{"formula": "iodine(VII) fluoride (IF7)", "sg": "Pmn21", "xc": "a learned potential, harmonic, at constant volume, on a structure that the potential relaxed and DFT didn't", "constant-volume heat capacity CV at 298 K (MLIP, harmonic approximation) [J/(mol K)]": 148.8}
{"formula": "Ni2CaAs2", "sg": "I4/mmm", "case": "element: Ni", "xc": "PBEsol, harmonic", "top-to-bottom frequency ratio of the lowest-lying gap in the PBEsol phonon spectrum (1 when there is no gap)": 1, "ZPE (PBEsol) [meV atom⁻¹]": 31.2, "vibrational entropy at 298 K (PBEsol) [J/(mol K)]": 168.0, "constant-volume heat capacity at 298 K (PBEsol, harmonic approximation) [J/(mol K)]": 117.0, "normalized first moment of the Ni partial phonon DOS (PBEsol) [cm-1]": 159, "Ni RMS thermal displacement per Cartesian direction at 298 K from PBEsol [Å]": 0.109}
{"formula": "Sr2TeSe", "sg": "P4/mmm", "xc": "PET-OMAD-S (machine-learned potential)", "average linear thermal expansion coefficient at 300 K [ppm/K]": 14.02, "macroscopic Grüneisen parameter at 300 K": 1.272, "heat capacity Cp at 300 K [J/(mol K)]": 99.12, "entropy at 298.15 K [J/(mol K)]": 177.00}
{"formula": "NbHfB4", "sg": "Pmmm", "xc": "GGA-PBEsol", "average linear thermal expansion coefficient at 300 K [ppm/K]": 5.369, "macroscopic Grüneisen parameter at 300 K": 1.593, "heat capacity Cp at 300 K [J/(mol K)]": 97.74, "entropy at 298.15 K [J/(mol K)]": 80.94}
{"formula": "3C-gallium(III) phosphide (GaP)", "xc": "PET-OMAD-S (machine-learned potential)", "average linear thermal expansion coefficient at 300 K [ppm/K]": 4.855, "macroscopic Grüneisen parameter at 300 K": 0.631, "heat capacity Cp at 300 K [J/(mol K)]": 44.02, "entropy at 298.15 K [J/(mol K)]": 54.14, "lab value": "linear thermal expansion coefficient 4.65 10⁻⁶/K (cubic), Grüneisen parameter 0.76 (high-temperature value, thermal expansion), heat capacity 43.87 J/(mol K) (298 K), standard entropy 54.89 J/(mol K) (zincblende, 298 K)"}
{"formula": "C11b CuZr2", "xc": "PET-MAD, harmonic (on a structure that the potential relaxed and DFT didn't)", "MLIP ratio of the top to the bottom of the first phonon gap (1 if gapless)": 1, "zero-point energy from a machine-learned potential [meV atom⁻¹]": 24.5, "harmonic lattice entropy at 298 K from ML force field phonons [J/(mol K)]": 116.1, "constant-volume heat capacity CV at 298 K (MLIP, harmonic approximation) [J/(mol K)]": 72.0}
{"formula": "Li2MgF4", "sg": "C2/m", "xc": "a learned potential, harmonic, at constant volume, on a structure that the potential relaxed and DFT didn't", "constant-volume heat capacity CV at 298 K (MLIP, harmonic approximation) [J/(mol K)]": 136.5}
{"formula": "SnAuMn", "sg": "F-43m", "case": "element: Mn", "xc": "a learned potential, harmonic, at constant volume, on a structure that the potential relaxed and DFT didn't", "constant-volume heat capacity CV at 298 K (MLIP, harmonic approximation) [J/(mol K)]": 72.3}
{"formula": "Ga3Er", "sg": "Pm-3m", "xc": "PBEsol, quasi-harmonic to first order, at constant pressure, with the electrons' part, if any", "isobaric heat capacity Cp at 300 K (PBEsol) [J/(mol K)]": 100.8}
{"formula": "GaAg2Te2I", "sg": "I-4m2", "case": "element: Ag", "xc": "r²SCAN, harmonic", "band-edge frequency ratio f_upper/f_lower of the first phononic bandgap calculated with r2SCAN (1 if no gap exists)": 1.09, "zero-point vibrational energy (ZPVE) from the r2SCAN meta-GGA [meV atom⁻¹]": 18.5, "r2SCAN phonon entropy Sph(298 K) [J/(mol K)]": 295.8, "Ag phonon band center from r2SCAN [cm-1]": 73, "silver mean force constant ⟨F⟩ calculated with r2SCAN [N/m]": 46}
{"formula": "θ-CuAl2", "sg": "I4/mcm", "case": "at a pressure of 1.5 GPa", "xc": "PET-OMAD-S (machine-learned potential)", "lowest zone-center optical phonon frequency (negative if imaginary) [cm-1]": 136.7, "average linear thermal expansion coefficient at 300 K [ppm/K]": 16.66, "in-plane (⊥ c) coefficient of linear thermal expansion at 300 K [ppm/K]": 16.31, "linear thermal expansivity along c at 300 K [ppm/K]": 17.38, "macroscopic Grüneisen parameter at 300 K": 2.038, "heat capacity Cp at 300 K [J/(mol K)]": 70.83, "lab value": "CuAl2 (I4/mcm) at ambient pressure: linear thermal expansion coefficient 16.1 10⁻⁶/K, heat capacity 73.56 J/(mol K) (290 to 373 K, mean over 17-100 C)"}
{"formula": "In2NP", "sg": "P3m1", "xc": "GGA-PBEsol", "lowest zone-center optical phonon frequency (negative if imaginary) [cm-1]": 57.34, "average linear thermal expansion coefficient at 300 K [ppm/K]": 5.163, "in-plane (⊥ c) coefficient of linear thermal expansion at 300 K [ppm/K]": 6.071, "linear thermal expansivity along c at 300 K [ppm/K]": 3.346, "macroscopic Grüneisen parameter at 300 K": 0.742, "heat capacity Cp at 300 K [J/(mol K)]": 87.16}
{"formula": "monoclinic AlNbO4", "sg": "C2/m", "xc": "r²SCAN, quasi-harmonic to first order, at constant pressure", "r2SCAN isobaric heat capacity at 300 K [J/(mol K)]": 105.6, "lab value": "heat capacity 98.88 J/(mol K) (polycrystal, 273 K, DSC)"}
{"formula": "BiSc4Sb3", "sg": "Pm-3m", "xc": "PET-OMAD-S (machine-learned potential)", "average linear thermal expansion coefficient at 300 K [ppm/K]": 12.46, "macroscopic Grüneisen parameter at 300 K": 1.575, "heat capacity Cp at 300 K [J/(mol K)]": 193.76, "entropy at 298.15 K [J/(mol K)]": 293.84}
{"formula": "SrAcTl2", "sg": "Amm2", "xc": "PET-MAD, harmonic, on a structure that the potential relaxed and DFT didn't", "MLIP ratio of the top to the bottom of the first phonon gap (1 if gapless)": 1, "zero-point energy from a machine-learned potential [meV atom⁻¹]": 12.9, "harmonic lattice entropy at 298 K from ML force field phonons [J/(mol K)]": 216.4}
{"formula": "holmium manganite (HoMnO3)", "sg": "Pnma", "xc": "r²SCAN, quasi-harmonic to first order, at constant pressure, with the electrons' part, if any", "r2SCAN isobaric heat capacity at 300 K [J/(mol K)]": 99.5, "lab value": "HoMnO3 (P63cm): heat capacity 105.7 J/(mol K) (298 K, one fit to own DSC data)"}
{"formula": "skutterudite Fe4LaAs12", "xc": "PBEsol+DMFT at 600 K with a fixed double counting, paramagnetic", "Eg (DMFT, paramagnetic) [eV]": 0.0, "ratio of the DMFT effective mass to the band mass": 1.3, "DMFT Sommerfeld coefficient per mole of formula units [mJ/(mol K²)]": 45.4, "highest DMFT-calculated instantaneous local moment along the quantization axis [μB]": 1.65, "maximum single-axis long-lived local moment of the paramagnetic phase from DMFT [μB]": 0.3, "lab value": "band gap 0 eV (a metal, no gap), Sommerfeld coefficient 134 mJ/(mol K²) (from fit above the magnetic ordering temperature, specific heat)"}
{"formula": "tetraindium tritelluride (In4Te3)", "sg": "I-43d", "xc": "a learned potential, quasi-harmonic to first order, at constant pressure, on a structure that the potential relaxed and DFT didn't", "heat capacity at constant pressure at 300 K by a learned potential [J/(mol K)]": 182.0}
{"formula": "rhombohedral cesium lead trifluoride (CsPbF3)", "xc": "PBEsol, quasi-harmonic to first order, at constant pressure, with the electrons' part, if any", "isobaric heat capacity Cp at 300 K (PBEsol) [J/(mol K)]": 125.5}
{"formula": "Ga2MgAs2S4", "sg": "P-3m1", "xc": "r²SCAN+rVV10, harmonic", "band-edge frequency ratio f_upper/f_lower of the first phononic bandgap calculated with r2SCAN (1 if no gap exists)": 1.11, "zero-point vibrational energy (ZPVE) from the r2SCAN meta-GGA [meV atom⁻¹]": 41.0, "r2SCAN phonon entropy Sph(298 K) [J/(mol K)]": 261.0}
{"formula": "PbAg3", "sg": "Pm-3m", "xc": "GGA-PBEsol", "average linear thermal expansion coefficient at 300 K [ppm/K]": 24.32, "macroscopic Grüneisen parameter at 300 K": 2.974, "heat capacity Cp at 300 K [J/(mol K)]": 105.56, "entropy at 298.15 K [J/(mol K)]": 201.52}
{"formula": "NaCsSiF6", "sg": "F-43m", "case": "temperature: 300", "xc": "PET-MAD, anharmonic (SCPH), at 300 K, on a structure that the potential relaxed and DFT didn't", "volume at 300 K from SCPH with a machine-learned potential [A^3/atom]": 16.78, "lattice vibrational entropy at T = 300 K (SCPH, ML force field) [J/(mol K)]": 225.0}
{"formula": "half-Heusler titanium nickel stannide (TiNiSn)", "sg": "F-43m", "xc": "PET-OMAD-S (machine-learned potential)", "average linear thermal expansion coefficient at 300 K [ppm/K]": 9.024, "macroscopic Grüneisen parameter at 300 K": 1.481, "heat capacity Cp at 300 K [J/(mol K)]": 69.96, "entropy at 298.15 K [J/(mol K)]": 87.54, "lab value": "linear thermal expansion coefficient 10.3 10⁻⁶/K (cubic half-Heusler, 295 K, temperature-dependent powder X-ray diffraction)"}
{"formula": "BaCu2ThTe4", "sg": "C2/m", "case": "element: Cu", "xc": "PBEsol, harmonic", "top-to-bottom frequency ratio of the lowest-lying gap in the PBEsol phonon spectrum (1 when there is no gap)": 1, "ZPE (PBEsol) [meV atom⁻¹]": 18.3, "vibrational entropy at 298 K (PBEsol) [J/(mol K)]": 375.2, "normalized first moment of the Cu partial phonon DOS (PBEsol) [cm-1]": 106, "average force constant of the Cu atoms from DFT-PBEsol [N/m]": 50, "Cu RMS thermal displacement per Cartesian direction at 0 K from PBEsol [Å]": 0.0583}
{"formula": "Be", "sg": "P63/mmc", "xc": "GGA-PBEsol", "lowest zone-center optical phonon frequency (negative if imaginary) [cm-1]": 474.1, "average linear thermal expansion coefficient at 300 K [ppm/K]": 10.05, "in-plane (⊥ c) coefficient of linear thermal expansion at 300 K [ppm/K]": 11.33, "linear thermal expansivity along c at 300 K [ppm/K]": 7.499, "macroscopic Grüneisen parameter at 300 K": 1.138, "heat capacity Cp at 300 K [J/(mol K)]": 15.69, "lab value": "linear thermal expansion coefficient 12 10⁻⁶/K (at STP), linear thermal expansion coefficient 12.3 10⁻⁶/K (hcp, in the basal plane, 293 K), linear thermal expansion coefficient 11 10⁻⁶/K (A3, single crystal, along c), Grüneisen parameter 1.2, heat capacity 16.44 J/(mol K) (298.15 K, assessed calorimetry)"}
{"formula": "hexagonal nickel monoantimonide (NiSb)", "xc": "GGA-PBEsol", "lowest zone-center optical phonon frequency (negative if imaginary) [cm-1]": 133.3, "average linear thermal expansion coefficient at 300 K [ppm/K]": 12.02, "in-plane (⊥ c) coefficient of linear thermal expansion at 300 K [ppm/K]": 11.59, "linear thermal expansivity along c at 300 K [ppm/K]": 12.87, "macroscopic Grüneisen parameter at 300 K": 1.956, "heat capacity Cp at 300 K [J/(mol K)]": 49.24, "lab value": "heat capacity 49.7 J/(mol K) (B8, 298 K)"}
{"formula": "zircon-type lutetium orthophosphate (LuPO4)", "sg": "I41/amd", "xc": "GGA-PBEsol", "average linear thermal expansion coefficient at 300 K [ppm/K]": 4.530, "in-plane (⊥ c) coefficient of linear thermal expansion at 300 K [ppm/K]": 4.163, "linear thermal expansivity along c at 300 K [ppm/K]": 5.265, "macroscopic Grüneisen parameter at 300 K": 0.858, "heat capacity Cp at 300 K [J/(mol K)]": 100.98, "entropy at 298.15 K [J/(mol K)]": 99.42, "lab value": "linear thermal expansion coefficient 6.44 10⁻⁶/K (zircon, 298 to 1273 K, average over axes, high-temperature XRD), linear thermal expansion coefficient 6 10⁻⁶/K (in the basal plane, 298 to 1273 K, high-temperature powder XRD), linear thermal expansion coefficient 7.2 10⁻⁶/K (along c, 298 to 1273 K, high-temperature powder XRD), heat capacity 99.72 J/(mol K) (298.15 K, fit to adiabatic and drop calorimetry), standard entropy 99.72 J/(mol K) (298.15 K, adiabatic calorimetry)"}
{"formula": "InSb2Te", "sg": "R-3m", "xc": "PBEsol, harmonic", "top-to-bottom frequency ratio of the lowest-lying gap in the PBEsol phonon spectrum (1 when there is no gap)": 1, "ZPE (PBEsol) [meV atom⁻¹]": 15.4, "vibrational entropy at 298 K (PBEsol) [J/(mol K)]": 198.0, "constant-volume heat capacity at 298 K (PBEsol, harmonic approximation) [J/(mol K)]": 98.4}
{"formula": "SnSi2", "sg": "P3m1", "xc": "PET-OMAD-S (machine-learned potential)", "lowest zone-center optical phonon frequency (negative if imaginary) [cm-1]": 45.13, "average linear thermal expansion coefficient at 300 K [ppm/K]": 3.168, "in-plane (⊥ c) coefficient of linear thermal expansion at 300 K [ppm/K]": 3.422, "linear thermal expansivity along c at 300 K [ppm/K]": 2.661, "macroscopic Grüneisen parameter at 300 K": 0.416, "heat capacity Cp at 300 K [J/(mol K)]": 65.55}
{"formula": "Ru4GeSi3", "sg": "R3", "xc": "GGA-PBEsol", "lowest zone-center optical phonon frequency (negative if imaginary) [cm-1]": 148.3, "average linear thermal expansion coefficient at 300 K [ppm/K]": 5.719, "macroscopic Grüneisen parameter at 300 K": 1.378, "heat capacity Cp at 300 K [J/(mol K)]": 176.40, "entropy at 298.15 K [J/(mol K)]": 191.52}
{"formula": "rocksalt silver(I) chloride (AgCl)", "sg": "Fm-3m", "case": "at a pressure of 4 GPa", "xc": "GGA-PBEsol", "average linear thermal expansion coefficient at 300 K [ppm/K]": 16.65, "macroscopic Grüneisen parameter at 300 K": 1.835, "heat capacity Cp at 300 K [J/(mol K)]": 49.62, "entropy at 298.15 K [J/(mol K)]": 89.18, "lab value": "AgCl (Fm-3m) at ambient pressure: Grüneisen parameter 2.12 (expansion); AgCl (chlorargyrite, Fm-3m) at ambient pressure: standard entropy 96.2 J/(mol K) (298.15 K); AgCl (cubic, Fm-3m) at ambient pressure: linear thermal expansion coefficient 30 10⁻⁶/K; AgCl (face centered cubic, Fm-3m) at ambient pressure: heat capacity 50.8 J/(mol K)"}
{"formula": "Sc4NaP4", "sg": "P4/nmm", "xc": "a learned potential, quasi-harmonic to first order, at constant pressure, on a structure that the potential relaxed and DFT didn't", "heat capacity at constant pressure at 300 K by a learned potential [J/(mol K)]": 202.5}